Simulation summary

Compound & Symmetry & Case & measured & Method & Remark & Result \\
\hline
Pt$_3$Cr & I4/mmm & constrained to the CrAu$_3$ lattice & unstrained Pt3Cr (Pm-3m): ordered moment = 2.88 μB (for Cr, polarized neutron diffraction) & DFT-PBEsol & - & electronic density of states near the Fermi level (within about 0.2 eV) 1.573 states/eV per atom; spin polarisation of the electronic states near the Fermi level 49.70 %; maximum spin magnetic moment on a single atom 2.861 μ_B \\
C$_{16}$H$_{14}$CuIN$_2$S$_3$ & P$\bar{1}$ & point defect $\mathrm{Vac_{H}}$ & - & DFT-HSE06 & further charges may be stable & trap level E$_t$ − E$_v$ (0/1-) 1.75 eV; trap depth E$_c$ − E$_t$ (0/1-) 1.24 eV \\
Nb$_2$SrBa$_3$O$_9$ & P$\bar{3}$m1 & +2.4% uniaxial deformation along [11$\bar{2}$0], cell otherwise fixed & - & MS-PBEl & doubtful: the result may have an error that comes from the set-up or the analysis & average electron effective mass 0.93 m_e \\
ZnTe & F-43m & interstitial H & - & DFT-HSE06 & - & metastable trap level E$_t$ − E$_v$ (1+/0) 1.60 eV; metastable trap depth E$_c$ − E$_t$ (1+/0) 0.64 eV; metastable trap level E$_t$ − E$_v$ (0/1-) 0.68 eV; metastable trap depth E$_c$ − E$_t$ (0/1-) 1.55 eV \\
YLaTl$_2$Se$_4$ & P2/m & - & - & DFT-HSE06 & - & calculated energy band gap 1.80 eV \\
PtPd2Te6 & P-3m1 & - & - & r2SCAN+SOC & - & electronic density of states near the Fermi level (within about 0.4 eV) 0.447 states/eV per atom \\
omeiite (OsAs$_2$) & Pnnm & (010)-oriented surface, top layer As, then Os, from the bulk band edges & - & DFT-r2SCAN & - & CBM depth below vacuum 4.73 eV \\
ordered Sc$_{0.5}$In$_{0.5}$N & C2/m & - & - & PET-OMat-S (machine-learned potential) & - & lowest ω$_{opt}$(Γ) (< 0 if imaginary) 120.2 1/cm; average κ$_L$ at room temperature 7.854 W/m-K; orientation-averaged phonon thermal conductivity at room temperature for isotopically pure material 7.858 W/m-K \\
Zr6ON & R-3 & (0001) surface, ending in half a plane of O over 3 Zr & - & DFT-r2SCAN & - & surface formation energy 1.85 J/m² \\
Na3Li2TcO6 & C2/m & - & - & DFT-HSE06 & - & calculated energy band gap 2.66 eV \\
Ca$_3$La$_3$B$_5$O$_{15}$ & P6$_3$mc & - & - & DFT-r2SCAN & - & mean force-constant self-term for Ca 160 N/m; mean force-constant self-term for La 182 N/m; mean force-constant self-term for B 614 N/m; mean force-constant self-term for O 301 N/m \\
TiNb$_8$ & I4/mmm & (100) plane strained biaxially by -2.4% & - & DFT-HSE06 & - & cell volume per atom 17.3 Å3/atom \\
Hg2CdF6 & P42/mnm & - & - & DFT-r2SCAN & - & effective mass of electrons in the (001) plane 0.42 m_e; c-axis electron effective mass 0.39 m_e \\
α-ZrS$_2$O$_8$ & - & - & - & DFT-r2SCAN & - & C$_{44}$ 35.0 GPa; C$_{55}$ 55.8 GPa; C$_{66}$ 34.6 GPa \\
Cu$_3$K$_3$P$_2$ & R$\bar{3}$m & - & - & r2SCAN + spin-orbit coupling & The undoped crystal's own electrons and holes change the coefficient by 10 μV/K or more up to 10¹⁸ per cm³ at 900 K, and the second set's often at heavier doping and lower temperature too. Those values hang on the gap, and on giving electrons and holes the same relaxation time. r2SCAN usually makes a gap too narrow. HSE06 gives these bands a gap of 2.08 eV & intrinsic thermopower at 900 K -604 uV/K \\
CsICl$_6$ & C2/c & - & - & r2SCAN+rVV10 & - & electron effective mass at 16° from [101] 1.3 m_e; electron effective mass at 15° from [10$\bar{1}$] 4.9 m_e; effective mass of electrons along the crystallographic b axis 8.9 m_e \\
W$_3$Se$_2$S$_4$ & P3m1 & - & - & DFT-HSE06 & - & ε$_{inf}$ 10.2; refraction index 3.20; birefringence magnitude 1.389; below-gap reflectance 0.274; electronic polarizability α$_e$ 31.6 Å³ per formula unit \\